## RbZn2(BO3)Br2 in R32
r2SCAN results
vibrational entropy (50 K): 54.9 J/(mol K)
vibrational entropy (100 K): 119.7 J/(mol K)
vibrational entropy (200 K): 214.2 J/(mol K)
vibrational entropy (298 K): 279.9 J/(mol K)
vibrational entropy (600 K): 413.1 J/(mol K)
vibrational entropy (1000 K): 521.1 J/(mol K)

## Sn8PtCo in No. 21
PBEsol+DMFT results
electronic heat capacity coefficient γ: 9.14 mJ/(mol K²)

## TiPd4Au2 in C2/m
r2SCAN results
energy above hull: 43 meV/atom
cohesive energy: 4.38 eV/atom
states at Fermi level: 0.65 per eV per atom
unenhanced Sommerfeld coefficient: 10.64 mJ/(mol K²)
density: 13.18 g/cm³
formation energy with spin-orbit coupling: -0.394 eV/atom

## Heusler GaCo2Hf, uniaxial strain ε = -3% along [111]
PBEsol+DMFT results
electronic heat capacity coefficient γ: 23.764 mJ/(mol K²)

## InTaTiC in No. 187
r2SCAN results
energy above hull: 0.0 meV/atom
cohesive energy: 6.33 eV/atom
states at Fermi level: 0.35 per eV per atom
unenhanced Sommerfeld coefficient: 3.28 mJ/(mol K²)
density: 9.75 g/cm³
formation energy with spin-orbit coupling: -0.671 eV/atom

## ScAl in Pbam
r2SCAN results
energy above hull: 0.0 meV/atom
cohesive energy: 4.29 eV/atom
states at Fermi level: 0.53 per eV per atom
unenhanced Sommerfeld coefficient: 2.50 mJ/(mol K²)
density: 3.08 g/cm³

## helium (He) in No. 225
r2SCAN+rVV10 results
isochoric heat capacity (50 K): 24.8 J/(mol K)
isochoric heat capacity (100 K): 24.9 J/(mol K)
isochoric heat capacity (200 K): 24.9 J/(mol K)
isochoric heat capacity (298 K): 24.9 J/(mol K)
isochoric heat capacity (600 K): 24.9 J/(mol K)
isochoric heat capacity (1000 K): 24.9 J/(mol K)

## GaB2As2Sb in I-4m2
PBEsol results
lowest optical phonon at the zone centre (negative if imaginary): 85.47 cm⁻¹
mean linear thermal expansion coefficient at 300 K: 5.391 10⁻⁶/K
mean Grüneisen parameter at 300 K: 0.845
heat capacity at constant pressure at 300 K: 121.92 J/(mol K)
entropy at 298.15 K: 141.48 J/(mol K)

## La2ScPd4Ga3 in P-4m2
r2SCAN results
energy above hull: 31 meV/atom
cohesive energy: 4.55 eV/atom
states at Fermi level: 0.65 per eV per atom
unenhanced Sommerfeld coefficient: 15.4 mJ/(mol K²)
density: 7.86 g/cm³

## Bi3Sb in No. 160
r2SCAN+rVV10 results
energy above hull: 9 meV/atom
cohesive energy: 2.61 eV/atom
states at Fermi level: 0.06 per eV per atom
unenhanced Sommerfeld coefficient: 0.56 mJ/(mol K²)
density: 9.06 g/cm³
formation energy with spin-orbit coupling: 0.013 eV/atom

## Co8Fe2Nb in No. 12
PBEsol+DMFT results
electronic heat capacity coefficient γ: 130.8 mJ/(mol K²)

## Rb2CePu2S6 in C2/m
r2SCAN+rVV10 results
energy above hull: 19 meV/atom
cohesive energy: 4.87 eV/atom
states at Fermi level: 0.92 per eV per atom
unenhanced Sommerfeld coefficient: 23.8 mJ/(mol K²)
density: 4.89 g/cm³
formation energy with spin-orbit coupling: -1.976 eV/atom

## Nb2Ta2V in No. 2
PBEsol+DMFT results
electronic heat capacity coefficient γ: 20.490 mJ/(mol K²)

## bcc molybdenum (Mo)
r2SCAN results
mean linear thermal expansion coefficient at 300 K: 4.949 10⁻⁶/K
mean Grüneisen parameter at 300 K: 1.628
heat capacity at constant pressure at 300 K: 23.72 J/(mol K)
entropy at 298.15 K: 28.55 J/(mol K)
experimental value: linear thermal expansion coefficient = 5 10⁻⁶/K (bcc, 273 to 373 K), Grüneisen parameter = 1.45 (295 K, from tabulated expansion), heat capacity = 24.1 J/(mol K), standard entropy = 6.83 cal/(mol K) (298 K, low-temperature calorimetry)

## BeGeAs2 in No. 122
r2SCAN results
isochoric heat capacity (50 K): 19.2 J/(mol K)
isochoric heat capacity (100 K): 45.2 J/(mol K)
isochoric heat capacity (200 K): 73.2 J/(mol K)
isochoric heat capacity (298 K): 84.8 J/(mol K)
isochoric heat capacity (600 K): 95.6 J/(mol K)
isochoric heat capacity (1000 K): 98.0 J/(mol K)

## O3-cobalt dioxide (CoO2), 2D sheet, layer count 1
PBEsol+DMFT results
electronic heat capacity coefficient γ: 28.500 mJ/(mol K²)